## fcc Cu, -2.4% biaxial strain in the (001) plane
EAM (force field) results
V/N: 11.6 A^3/atom
experiment: unstrained Cu (Fm-3m): volume = 11.49 Å³/atom (180 K, diffraction)

## I1 La1 O6 Th1 (#7)
r2SCAN+D4 results
V/N: 14.9 A^3/atom

## w-InN
PBE results
V/N: 16.0 A^3/atom
experiment: volume = 15.39 Å³/atom (diffraction)

## CsTc3Te3 (Immm)
r2SCAN+rVV10 results
V/N: 29.2 A^3/atom

## Al1 As2 B1 (#160)
PET-OMAD-S (machine-learned potential) results
V/N: 18.2 A^3/atom

## C1 In1 Ti2 (#194), +2% biaxial strain in the (0001) plane
PBEsol results
V/N: 15.1 A^3/atom

## cubic BAs (F-43m), +2.4% biaxial strain in the (001) plane
r2SCAN results
V/N: 14.2 A^3/atom
experiment: unstrained BAs (F-43m): volume = 13.63 Å³/atom (diffraction)

## Al2 Cu1 Ni1 Si2 (#122)
r2SCAN results
V/N: 14.1 A^3/atom

## Mo1 P3 Ta1 V1 (#156)
PBEsol results
V/N: 14.2 A^3/atom

## antiperovskite Sc3BIn
MACE-MPA-0 (machine-learned potential) results
V/N: 20.1 A^3/atom
experiment: volume = 18.96 Å³/atom (diffraction)

## Al1 B2 (#191)
optB88-vdW results
V/N: 8.6 A^3/atom

## Be1 Ir1 Si2 Th1 (#107)
rev-vdW-DF2 results
V/N: 16.8 A^3/atom